| crystal | symmetry | system | experiment | functional | remark | result |
|---|---|---|---|---|---|---|
| Ag2CdGeS4 | Pna2_1, orthorhombic | at 300 K | - | DFT-r2SCAN | - | κL ∥ a (within one 100 nm grain) 0.36 W/m·K; b-axis lattice thermal conductivity of a single 100 nm grain 0.40 W/m·K; lattice thermal conductivity along the c axis within a single 100 nm grain 0.41 W/m·K |
| magnesium zirconium nitride (MgZr2N3) | I4/mmm, tetragonal | - | - | DFT-r2SCAN | - | ΔHf -1.7 eV per atom |
| C20H16Br2 | P-1, triclinic | +1.6% biaxial strain in the (001) plane | unstrained C20H16Br2 (P-1): volume = 10.60 Å³/atom (133 K, diffraction) | r²SCAN+rVV10 | - | average volume per atom 10 Å³/atom |
| CuScZrSe4 | Imma | - | - | DFT-r2SCAN | - | ΔHf -1.4 eV per atom |
| NO3Br (bromine mononitrate) | P2_12_12_1, orthorhombic | p-type carriers | - | r²SCAN+SOC | - | thermoelectric power (TEP) at 300 K with doping of 1e+18 per cubic centimetre 584 uV/K; thermoelectric power (TEP) at 300 K with doping of 1e+19 per cubic centimetre 387 uV/K; thermoelectric power (TEP) at 300 K with doping of 1e+20 per cubic centimetre 200 uV/K; thermoelectric power (TEP) at 300 K with doping of 1e+21 per cubic centimetre 73 uV/K |
| rubidium dysprosium bismuth sulfide (Rb3DyBi2S6) | C2/m, monoclinic | - | - | r²SCAN+rVV10 | - | mean Rb Bader volume 27.4 Å3; mean Dy Bader volume 16.0 Å3; mean Bi Bader volume 22.2 Å3; mean S Bader volume 32.0 Å3 |
| La2IrIn8 | P4/mmm | - | volume = 24.79 Å³/atom (293 K, diffraction) | DFT-r2SCAN | - | average volume per atom 25 Å³/atom |
| zinc-blende indium monophosphide | - | substitutional Cd impurity at the In site next to a substitutional S impurity at the P site (Cd_In–S_P) | - | DFT-HSE06 | shallow levels aren't counted | most favorable charge state for all EF from VBM to CBM 0 e |